Task: estimate the r2SCAN+rVV10 result for Pb3(CN2)S2 (C2/m).
Answer: mean atomic volume 20.7 A^3/atom

Measurements on SnSb (Fm-3m) find a volume of 28.79 Å³/atom (diffraction).
Q: What does PET-OMAD-S (machine-learned potential) give for rock-salt SnSb (Fm-3m)?
A: The mean atomic volume is 28.1 A^3/atom.

Task: estimate the PBE result for W₂IrC (P6̄m2, #187).
Answer: mean atomic volume 12.9 A^3/atom

Q: What does r2SCAN give for Ac₃Ir (C2/m, #12)?
A: The mean atomic volume is 41.9 A^3/atom.

Q: What does r2SCAN give for Ba₄MgAg₂Pb (I4/mmm, #139)?
A: The mean atomic volume is 37.5 A^3/atom.

Measurements on WC (P-6m2) at ambient pressure find a volume of 10.38 Å³/atom (300 K, diffraction).
Q: What does LDA give for hexagonal WC (P-6m2) (at 5 GPa)?
A: The mean atomic volume is 10.1 A^3/atom.

Task: estimate the r2SCAN result for Ni₅PdGaTe₂ (I4mm, #107).
Answer: mean atomic volume 15.4 A^3/atom

Task: estimate the r2SCAN result for PdUO₄ (P2₁/c, #14).
Answer: mean atomic volume 13.8 A^3/atom

Task: estimate the r2SCAN result for ZnZr(BO₃)₂ (R3̄, #148).
Answer: mean atomic volume 9.9 A^3/atom

When LaMg3 (Fm-3m) is measured, the volume is 26.29 Å³/atom (diffraction).
Task: estimate the LDA result for D03 LaMg₃.
Answer: mean atomic volume 25.4 A^3/atom

Task: estimate the PET-OMat-S (machine-learned potential) result for RuCoSi2 (P4/mmm).
Answer: mean atomic volume 11.8 A^3/atom

Experiment gives unstrained SrCl2 (Fm-3m) a volume of 28.23 Å³/atom (diffraction).
Task: estimate the PBEsol result for fluorite-type SrCl₂ (+0.5% biaxial strain in the (110) plane).
Answer: mean atomic volume 27.7 A^3/atom

Q: What does r2SCAN+rVV10 give for Ca2ThSn2As4 (P-3m1)?
A: The mean atomic volume is 26.5 A^3/atom.

In experiments on AlCu (C2/m), the volume is 14.03 Å³/atom (diffraction).
Task: estimate the r2SCAN result for AlCu (P4/mmm, #123).
Answer: mean atomic volume 13.0 A^3/atom

Experimentally, TaN (P63/mmc) has a volume of 9.89 Å³/atom (diffraction).
Task: estimate the vdW-DF result for TaN (P6₃/mmc, #194).
Answer: mean atomic volume 11.1 A^3/atom

Q: What does r2SCAN give for LuCu₃(BO₃)₂ (R3̄, #148)?
A: The mean atomic volume is 11.0 A^3/atom.

Q: What does r2SCAN give for rutile RhO₂?
A: The mean atomic volume is 10.4 A^3/atom.

Q: What does r2SCAN+rVV10 give for KNbNF₃ (Cc, #9) (no spin)?
A: The mean atomic volume is 15.3 A^3/atom.

Q: What does r2SCAN give for NaGd(CO3)2 (Pmc21)?
A: The mean atomic volume is 11.1 A^3/atom.

Q: What does r2SCAN give for K₂MgSnS₄ (P2/m, #10)?
A: The mean atomic volume is 23.2 A^3/atom.

Task: estimate the PBE result for FeCo2P2 (C2/m).
Answer: mean atomic volume 11.8 A^3/atom

Task: estimate the r2SCAN result for RbH4Cl5 (I-4).
Answer: mean atomic volume 23.5 A^3/atom

Task: estimate the revTPSS result for ordered Sc₀.₅Ga₀.₅N (P3m1, #156).
Answer: mean atomic volume 13.1 A^3/atom

Task: estimate the r2SCAN+rVV10 result for LiAgAl₂S₄ (Pc, #7).
Answer: mean atomic volume 20.3 A^3/atom

Measurements on KAlF4 (P4/mbm) find a volume of 13.04 Å³/atom (diffraction).
Task: estimate the r2SCAN result for KAlF₄ (Cm, #8).
Answer: mean atomic volume 13.8 A^3/atom

Measurements on Tl3PS4 (Pnma) find a volume of 26.53 Å³/atom (diffraction).
Q: What does r2SCAN+rVV10 give for Tl3PS4 (Cmcm) (no spin)?
A: The mean atomic volume is 26.1 A^3/atom.

Task: estimate the PBE result for KLaHf₂O₆ (Amm2, #38).
Answer: mean atomic volume 14.1 A^3/atom

Task: estimate the PET-OMat-S (machine-learned potential) result for Cu3Au-type ScIr₃.
Answer: mean atomic volume 15.4 A^3/atom

Task: estimate the r2SCAN+rVV10 result for KSn₃SbTe₅ (R3̄m, #166).
Answer: mean atomic volume 33.3 A^3/atom

Q: What does r2SCAN give for Hg₂₄Pb₁₇Se₁₁ (P4/mmm, #123)?
A: The mean atomic volume is 27.8 A^3/atom.

Task: estimate the PBE result for TiRuGe (P4/nmm, #129).
Answer: mean atomic volume 16.3 A^3/atom

Task: estimate the WC result for half-Heusler TiCoSb (+1.2% biaxial strain in the (001) plane).
Answer: mean atomic volume 16.7 A^3/atom